Simulation summary

According to r²SCAN, the (N_Ta + Ta_N) defect complex in WC-type tantalum nitride (charge: 0) has a site-exchange energy for two neighboring atoms of 19.40 eV.
According to r2SCAN with HSE06's shift, non-crystalline As28Sb6Te52Se14 (at.%) (remark: a learned potential made the glass; this method failed a lab check: Tauc gap, between like materials) has a computed E_Tauc of 0.918 eV.
According to r²SCAN, Ba2CaPdSr (space group P4/mmm, #123) has a Ba-site V_zz of -7.98 ×10²¹ V/m², an electric field gradient asymmetry η at the barium nucleus of 0.31, an unsigned quadrupole coupling constant (QCC) of Ba of 45.5 MHz, a highest pure quadrupole resonance frequency of barium of 23.1 MHz, a Ca-site V_zz of -3.98 ×10²¹ V/m² and an electric field gradient asymmetry η at the calcium nucleus of 0.00.
At the r2SCAN+rVV10 shifted to the HSE06 gap level, CaPaCl6 (space group R-3) shows a long-wavelength limit of the optical refractive index n_∞ of 1.72, an electronic dielectric constant of 2.97, an optical constant n at 589 nm of 1.75, a long-wavelength birefringence of 0.000, a double refraction for 589 nm light of 0.001 and an Abbe value of 44.
According to r2SCAN+rVV10 with HSE06 band edges, P incorporated on the S sublattice in titanium disulfide (space group R-3m, #166) (under the most favorable growth conditions for the defect) (remark: further charges may be stable) has an E_form (E_F at midgap) of 2.34 eV.
At the r²SCAN level, In4PtRh3 (space group I4/mmm, #139) shows a computed band gap E_g of 0.0 eV.
According to r2SCAN+rVV10, C7H8O2S (space group P2_1/c, #14) has a nearest-neighbour C–H distance of 1.08 Å, a NN C–C separation of 1.39 Å and a nearest-neighbour O–S distance of 1.45 Å.
According to r2SCAN+rVV10, AsCuTe3 (space group Cmc2_1, #36) has a computed band gap E_g of 0.1 eV.
According to r2SCAN + spin-orbit coupling, BiInSe3 (space group R3m) (remark: The undoped crystal's own electrons and holes change the coefficient by 10 μV/K or more up to 10¹⁸ per cm³ at 600 K and up to 10¹⁹ at 900 K, and the second set's often at heavier doping and lower temperature too. Those values hang on the gap, and on giving electrons and holes the same relaxation time. r2SCAN usually makes a gap too narrow. HSE06 gives these bands a gap of 0.64 eV) has a Seebeck coefficient S_a of the undoped material at 600 K of -118 μV K⁻¹, a Seebeck coefficient S_a of the undoped material at 900 K of -106 μV K⁻¹, a c-axis Seebeck coefficient α_c (undoped, T = 300 K) of 175 μV K⁻¹, a c-axis Seebeck coefficient α_c (undoped, T = 600 K) of 160 μV K⁻¹ and a c-axis Seebeck coefficient α_c (undoped, T = 900 K) of 137 μV K⁻¹.
At the HSE level, a randomly mixed alloy of YTa0.75Nb0.25O4 (space group C2/c, #15) shows a computed band gap with SOC of 5.38 eV, a computed E_g^dir of 5.73 eV and a computed E_g bowing factor of 1.36 eV.
At the PET-MAD-S 1.6 (machine-learned potential) level, Li2MgSiTe4 (space group I-42m, #121) (remark: without LO-TO splitting) shows a highest Γ-point phonon frequency of 380 cm⁻¹.
At the r2SCAN with HSE06 band edges level, a Bi interstitial in Bi3Ga5O12 (space group Ia-3d, #230) (under the most favorable growth conditions for the defect) (remark: further charges may be stable) shows a formation energy (charge +1, Fermi level at VBM) of 4.34 eV, a formation energy (charge 0, Fermi level at VBM) of 7.69 eV and a formation energy (charge -1, Fermi level at VBM) of 10.84 eV.
According to r2SCAN+rVV10 with HSE06 band edges, a Bi vacancy defect in Ba2Bi2Ca (space group Cmc2_1, #36) (Wyckoff position 4a at (0, 0.18, 0.74), chemical potentials most favourable to the defect) has a formation energy (charge +3, Fermi level at VBM) of 0.38 eV, a formation energy (charge +2, Fermi level at VBM) of 0.09 eV, a formation energy (charge +1, Fermi level at VBM) of 0.62 eV, a formation energy (charge 0, Fermi level at VBM) of 1.79 eV and a formation energy (charge -1, Fermi level at VBM) of 3.80 eV.
At the r2SCAN+U level, the (101) surface of Al2BCuO6 (space group Pnma, #62) shows a surface energy per unit area of 1.3 J/m2.
According to r²SCAN, FeMnSn4 (space group I4/mcm, #140) has a formation energy from the elements of 0.1 eV per atom.
According to r2SCAN+rVV10, a bilayer of TaFeTe4 (remark: this method failed a lab check: work of separation) has a work of separation W_sep of 0.362 J/m2.
At the r2SCAN shifted to the HSE06 gap level, Al2H6K2O7 (space group Aea2, #41) shows a n_a(589 nm) of 1.51, a n_b(589 nm) of 1.52 and a refractive index along the c axis at 589 nm of 1.51.
At the r²SCAN level, BaO6SiTe (space group P312, #149) shows a highest electromechanical coupling k² in the thickness-shear mode of 1.2 %, a largest effective transverse piezoelectric coefficient of a clamped film of 0.40 C m⁻² and an energy harvesting figure of merit in the optimum orientation of 1.7 GPa.
According to r²SCAN, Cu5Ge (space group Cmmm, #65) has an optical dielectric constant (real part, 633 nm) of -13 and an imaginary permittivity ε″ at 633 nm of 9.0.
According to r2SCAN+rVV10, CuRbTe3Th (space group Cmcm, #63) has a formation energy relative to the convex hull of 0.0 meV per atom, a cohesive energy of 4.30 eV per atom, a density of 6.21 g/cm3 and a spin-orbit-corrected formation energy per atom of -1.156 eV per atom.
According to r²SCAN, Co4Ge6Sc (space group I-42m, #121) has a single-crystal elastic constant C11 of 268 GPa, a single-crystal elastic constant C12 of 74.4 GPa, a single-crystal elastic constant C13 of 91.5 GPa, a single-crystal elastic constant C33 of 286 GPa, a single-crystal elastic constant C44 of 81.0 GPa and a single-crystal elastic constant C66 of 24.1 GPa.
At the a hydrogen-like model (on r2SCAN+rVV10's band mass) level, interstitial Zn in Cd3S2Te (space group Fdd2, #43) (remark: a hydrogen-like estimate) shows a DD-RSH-CAM energy separation between the deepest defect level and the nearer of the VBM and CBM of 0.08 eV.
At the r²SCAN level, a self-trapped hole polaron in silver selenite (space group P2_1/c, #14) shows an E_trap of 0.44 eV, an energy level above the valence band maximum of 1.26 eV, a lattice deformation energy of 0.82 eV and a barrier height for site-to-site hopping of 0.24 eV.
At the r²SCAN level, CCaF (space group C2/m, #12) shows an effective mass m_n* for electrons 3° away from the a axis of 0.54 m_0, an effective mass of electrons along the crystallographic b axis of 1.1 m_0 and a m_e* at 3° from the ab-plane normal of 2.2 m_0.
At the DFT-LDA level, CoGeSi (space group Pnma, #62) shows a DOS within ~0.4 eV of E_F of 0.594 states/eV per atom.
At the r2SCAN+rVV10 with HSE06 band edges level, Al vacancy in K3AlP2 (space group P-1) (site 2i at 0.35 0.22 0.57) (remark: further charges may be stable) shows a trap level E_t − E_v (+/−) of 0.71 eV, a trap depth E_c − E_t (+/−) of 0.70 eV, a trap level E_t − E_v (−/3−) of 1.36 eV and a trap depth E_c − E_t (−/3−) of 0.04 eV.
According to GGA-PBEsol, CuIn4P4Se (space group R3m, #160) has a formation energy from the elements of -0.2 eV per atom.
According to HSE, the (11-20) surface of InPSZn (space group R3m, #160) (12.0 Å slab) has a CBM depth below vacuum of 3.7 eV.
As measured, K3O8V (I-42m) has a = 6.686, c = 7.708 Å (powder diffraction). According to r²SCAN, K3O8V (space group I-42m, #121) has a cell length a of 6.703 Å, a c lattice constant of 7.592 Å, a density of 2.884 g/cm3, a mean nearest-neighbor separation of 1.795 Å and an average distance from K to its 4 nearest neighbors of 2.678 Å.
According to r2SCAN+rVV10, AgCl6Cs2Ir (space group Fm-3m, #225) has a formation energy relative to the convex hull of 0.0 meV per atom, a cohesive energy of 3.46 eV per atom, a density of 4.99 g/cm3 and a spin-orbit-corrected formation energy per atom of -1.443 eV per atom.
At the r2SCAN+rVV10 with HSE06 band edges level, SrBi2Ta2O9(100) [Cmc2_1] on top of Ar(100) [Fm-3m] shows a VBO (SrBi2Ta2O9 − Ar) of 2.55 eV and a CBO (SrBi2Ta2O9 − Ar) of -4.13 eV.
According to r²SCAN, ordered Sr0.75Ca0.25Sn3 (space group P4/mmm, #123) has a plasma frequency of 4.44 eV, a Fermi-surface rms average of v_F of 9.16 ×10⁵ m/s, a ρ_0λ product of 24.7 ×10⁻¹⁶ Ω m², a lowest plasma frequency ω_p of 4.43 eV, a maximum plasma frequency of 4.46 eV and a best-axis ρλ of 24.7 ×10⁻¹⁶ Ω m².